[experimental] KZn4B3O9 (P2/c, 34 atoms per cell, diffraction): conventional cell volume = 431.7 Å³
[experimental] Fe2VAl (L2_1, Fm-3m, 16 atoms per cell): conventional cell volume = 191.3 Å³
[experimental] ErMn2 (MgZn2 type (C14), P63/mmc, 12 atoms per cell): conventional cell volume = 207.8 Å³
[experimental] ZnC6O3N4H4 (P21/c, 72 atoms per cell, 293 K, diffraction): conventional cell volume = 770.7 Å³
[experimental] Ca3Al2Si3O12 (grossular, Ia-3d, 160 atoms per cell, synthetic end member): conventional cell volume = 1664 Å³
[experimental] C6H4N4S (Pbcn, Z = 4, 123 K, diffraction): conventional cell volume = 685.7 Å³
[experimental] NiAs (NiAs type (B8), P63/mmc, 4 atoms per cell): conventional cell volume = 57.31 Å³
[experimental] CaMn4Si5O15 (P-1, Z = 2, diffraction): conventional cell volume = 583.8 Å³
[experimental] SrGeAu3 (P4/nmm, 10 atoms per cell, 173 K, diffraction): conventional cell volume = 216.1 Å³
[experimental] Ti2CS (P63/mmc, Z = 2, diffraction): conventional cell volume = 99.94 Å³
[experimental] CaZnSiH2O5 (Cc, 40 atoms per cell, diffraction): conventional cell volume = 422.4 Å³
[experimental] C10H8CdI2N2 (Cmmm, Z = 2, 210 K, diffraction): conventional cell volume = 645.8 Å³
[experimental] Cu3Sb (β, BiF3 (D0_3) type, Fm-3m, Z = 4, 748 K, high-temperature X-ray diffraction): conventional cell volume = 217.1 Å³
[experimental] KPaO3 (Pm-3m, 5 atoms per cell): conventional cell volume = 81.8 Å³
[experimental] K2Zn2(SO4)3 (langbeinite, cubic, P213, Z = 4): conventional cell volume = 977.7 Å³
[experimental] K8Na3Tl13 (R-3m, hexagonal axes, Z = 3, X-ray diffraction): conventional cell volume = 2466 Å³
[experimental] H9C6IBr2N2 (P-1, 40 atoms per cell, 293 K, diffraction): conventional cell volume = 542.6 Å³
[experimental] Nb6Co16Ge7 (Mg6Cu16Si7 type, Fm-3m, Z = 4): conventional cell volume = 1519 Å³
[experimental] Mn3AgN (Pm-3m, 5 atoms per cell, 295 K): conventional cell volume = 64.94 Å³
[experimental] Ba3GdRu2O9 (P63/mmc, Z = 2, diffraction): conventional cell volume = 441.9 Å³
[experimental] Ba3ZnTa2O9 (hexagonal ordered perovskite, P-3m1, 15 atoms per cell, ceramic, sintered 1550 C for 2 h): conventional cell volume = 205.6 Å³
[experimental] Mg2Ce (Cu2Mg type, Fd-3m, Z = 8, X-ray diffraction): conventional cell volume = 666 Å³
[experimental] ZnPH5C2N4O3 (C2/c, 128 atoms per cell, 298 K, diffraction): conventional cell volume = 1441 Å³
[experimental] C11H10N2O3S (Cm, 54 atoms per cell, 293 K, diffraction): conventional cell volume = 545.5 Å³
[experimental] RuO2 (tetragonal, P42/mnm, Z = 2, 298 K): conventional cell volume = 62.65 Å³
[experimental] ScPdGa (Pnma, Z = 4, X-ray diffraction): conventional cell volume = 206.7 Å³
[experimental] NdMgSn (I4/mmm, Z = 4, powder X-ray diffraction): conventional cell volume = 322.9 Å³
[experimental] YTiGe (P4/nmm, Z = 2, powder X-ray diffraction): conventional cell volume = 123.7 Å³
[experimental] PuAl2 (MgCu2 type, Fd-3m, 24 atoms per cell): conventional cell volume = 481.9 Å³
[experimental] PrSi2Ni2 (I4/mmm, Z = 2, diffraction): conventional cell volume = 157.7 Å³
[experimental] NbAlNi2 (Fm-3m, Z = 4, experimental value quoted from da Rocha et al.): conventional cell volume = 213.4 Å³
[experimental] Mn2Al4Si5O18 (Cccm, 116 atoms per cell, diffraction): conventional cell volume = 1530 Å³